Calculated properties

RbBiIn2I6 in R3 was studied in MACE-MPA-0 (machine-learned potential), where its elastic stiffness c11 equals 11.68 GPa, its elastic stiffness c12 equals 11.45 GPa, its elastic stiffness c13 equals 8.06 GPa, its elastic stiffness c33 equals 10.29 GPa and its elastic stiffness c44 equals 3.36 GPa.
Within r²SCAN, Y2S6O21 in P-1 is found to have a conduction-band density-of-states effective mass of 4.0 m₀, an electron effective density of states (Nc) at 300 K of 2e+20 cm^-3, a splitting between the lowest and second-lowest conduction bands of 0.08 eV, a hole mass of 47 m₀, a hole DOS effective mass of 14 m₀ and a VB effective density of states at 300 K of 1.4e+21 cm^-3.
Within r²SCAN, Ba2PdH4 in Pnma is found to have a Ba-projected mean phonon frequency of 83 cm⁻¹, a Pd-projected mean phonon frequency of 92 cm⁻¹ and a H-projected mean phonon frequency of 752 cm⁻¹.
Within HSE, CoMoTeO6 in P21212 is found to have a computed smallest direct gap of 3.69 eV and a computed band gap including spin-orbit coupling of 3.46 eV.
Within r2SCAN with HSE06 band edges, a Co substitutional on Sc (Co_Sc) in yttrium scandate in P63cm (under the most favorable growth conditions for the defect) is found to have a formation energy in the +2 charge state with the Fermi level at the valence band maximum of -1.32 eV, a formation energy in the +1 charge state with the Fermi level at the valence band maximum of -0.64 eV, a formation energy in the 0 charge state with the Fermi level at the valence band maximum of 0.64 eV, a formation energy in the -1 charge state with the Fermi level at the valence band maximum of 2.86 eV and a formation energy in the -2 charge state with the Fermi level at the valence band maximum of 7.47 eV.
Within r2SCAN + SOC, CuBSe2 in C2/m (remark: The undoped crystal's own electrons and holes change the coefficient by 10 μV/K or more up to 10²¹ per cm³ at 300 K, up to 10²¹ at 600 K and up to 10²¹ at 900 K, and the second set's often at heavier doping and lower temperature too. Those values hang on the overlap, and on giving electrons and holes the same relaxation time. r2SCAN can close a real gap) is found to have a σ/τ in the direction of maximum conductivity at zero doping and T = 300 K of 290 ×10¹⁸ per Ω m s, a σ/τ in the direction of maximum conductivity at zero doping and T = 600 K of 300 ×10¹⁸ per Ω m s, a σ/τ in the direction of maximum conductivity at zero doping and T = 900 K of 320 ×10¹⁸ per Ω m s, an undoped electrical conductivity normalised by relaxation time τ (second principal axis, 300 K) of 55 ×10¹⁸ per Ω m s, an undoped electrical conductivity normalised by relaxation time τ (second principal axis, 600 K) of 58 ×10¹⁸ per Ω m s and an undoped electrical conductivity normalised by relaxation time τ (second principal axis, 900 K) of 61 ×10¹⁸ per Ω m s.
Within r2SCANh, Ge23SbO48 in C2 is found to have a theoretical density of 4.30 g/cm³.
SnGeC2 in Cmmm was studied in BLYP (remark: doubtful), where its mean electronic dielectric constant ε∞ equals 9.213 and its isotropically averaged refractive index n(λ → ∞) equals 3.035.
the Fm-3m TiN (100)/Fm-3m HgF2 (100) contact was studied in r2SCAN+rVV10 with HSE06 band edges (remark: this method failed a lab check: a barrier's change between two metals on one substrate), where its barrier height ΦBn equals 0.245 eV and its barrier height ΦBp equals 2.24 eV.
Within rVV10, silicon carbide in R3m is found to have an effective mass of electrons of 0.35 m₀. Experiment gives SiC (alpha, wurtzite, P63mc) an electron mass of 0.6 m_e (300 K).
Within HSE06+D3, rutile tin dioxide is found to have a bulk modulus B0 of 222 GPa. Experimentally, it has a bulk modulus of 203 GPa (polycrystal, ultrasonic).
Within r²SCAN, La2ScZrP4 in P2/m is found to have an elastic stiffness C11 of 167 GPa, an elastic stiffness C12 of 49.6 GPa, an elastic stiffness C13 of 67.0 GPa, an elastic stiffness C22 of 167 GPa, an elastic stiffness C23 of 66.7 GPa and an elastic stiffness C33 of 167 GPa.
a Na2Pt3Sb(0001) slab in R-3m was studied in r²SCAN, where its E_vac − EF equals 3.53 eV.
The 193Ir Mössbauer parameters of Ba2ZrIrO6 in Fm-3m was studied in r²SCAN, where its Ir IS vs. Ir metal equals -1.15 mm/s and its Ir Mössbauer ΔEQ equals 0.00 mm/s.
1T-TiS2 in P-3m1 was studied in r2SCAN and r2SCAN+rVV10, where its εs equals 107.0. In experiments on TiS2 (P-3m1), the static permittivity is 80.1 (in the basal plane, lattice plus electronic part, without free carriers, infrared reflectivity).
SrSc4Te6 in Cmcm was studied in r2SCAN+rVV10, where its electronic DOS at the Fermi energy equals 0.50 per eV per atom.
Within r2SCAN+U shifted to the HSE06 gap, MgNi4O8 in R-3m is found to have a computed absorption onset energy minus bandgap of 0.57 eV, an energy at which direct absorption first reaches 10 per micrometre of 3.03 eV, a direct optical absorption coefficient α at λ = 589 nm of 0.0080 per μm and an ideal solar conversion efficiency of a 0.5 micron thick PV cell without phonon-assisted absorption of 9.6 %.
lithium triniobate in Cmcm was studied in r²SCAN, where its energy above the hull (EAH) equals 36 meV atom⁻¹, its cohesive energy Ec equals 6.46 eV atom⁻¹ and its theoretical density equals 3.96 g/cm³.
Ca2TeI2 in P-3m1 was studied in r2SCAN+rVV10, where its NN Ca–I separation equals 3.13 angstrom and its NN Ca–Te separation equals 3.18 angstrom.
Within r²SCAN, LaPt2SnSb in P4/nmm is found to have an antimony 5p density of states at the Fermi energy per eV per antimony atom of 0.30.
Within PBEsol + SOC, 1T-tantalum carbosulfide is found to have a plasma frequency of 3.9 eV, a ⟨v_F²⟩^(1/2) of 0.63 ×10⁶ m/s, an ω_log of 19 meV, a coupling-weighted RMS phonon energy of 32 meV, an electron-phonon coupling constant λ times mean square phonon energy of 510 meV² and a phonon energy at 50% of the integrated e-ph coupling strength λ of 15 meV.
Within r²SCAN, cesium hexafluoroiodate(V) in R-3 is found to have an energy above the hull (EAH) of 13 meV atom⁻¹, a cohesive energy Ec of 2.94 eV atom⁻¹, a theoretical density of 4.10 g/cm³ and a formation enthalpy with spin-orbit coupling of -2.030 eV atom⁻¹.
Within GGA-PBEsol, Ti4CrGa14Ge in I4/m is found to have a shear elastic modulus of 81 GPa and a modulus of elasticity in tension of 194 GPa.
Within r2SCAN+rVV10 shifted to the HSE06 gap, C10H18Cl2CoN6 in P-1 is found to have a refractive index for 589 nm light polarised at an angle of 33° to the b-axis of 1.64, a 589 nm index of refraction with vibration direction nearly normal to (001) of 1.67 and an index of refraction at 589 nm along a principal axis tilted 16° from a of 1.75.